Calculated properties

Calculations on B1 TiO with GGA-PBEsol yield a bulk modulus of 251 GPa.
Calculations on Sc2FePdC (P4/mmm) with r²SCAN yield a bulk modulus of 127 GPa.
With r²SCAN, we obtain for Sc4RhCu3 (Pmmm) a bulk modulus of 107 GPa.
Calculations on Ti4BiSb (I4mm) with r²SCAN yield a bulk modulus of 92 GPa.
With r²SCAN, we obtain for V12PdSi3 (Pmmm) a bulk modulus of 199 GPa.
With revTPSS, we obtain for AlB2-type MgB2 a bulk modulus of 151 GPa. When it is measured, the bulk modulus is 142.5 GPa (ceramic, resonant ultrasound spectroscopy).
Calculations on Rb2Ag4S3 (C2/m) with r²SCAN yield a bulk modulus of 36 GPa.
With r²SCAN, we obtain for LiLaGe2 (Pnma) a bulk modulus of 58 GPa.
Calculations on Pt2SbAs (P3m1) with r²SCAN yield a bulk modulus of 114 GPa.
With r²SCAN, we obtain for SrAuZn2Al (Imm2) a bulk modulus of 67 GPa.
With r²SCAN, we obtain for Mn2Pt5Cu (I4/mmm) a bulk modulus of 215 GPa.
With PET-OMat-S (machine-learned potential), we obtain for RuAgCo2Al4 (I4/mmm) a bulk modulus of 159 GPa.
Calculations on AgZn2GaS4 (Pmn21) with r²SCAN yield a bulk modulus of 73 GPa.
With PET-OMat-S (machine-learned potential), we obtain for Ta2Nb2GeP7 (P1) a bulk modulus of 133 GPa.
With GGA-PBEsol, we obtain for TaZrSe2 (P6_3/mmc) a bulk modulus of 103 GPa.
With r²SCAN, we obtain for Ca2NiSi3 (Fmmm) a bulk modulus of 77 GPa.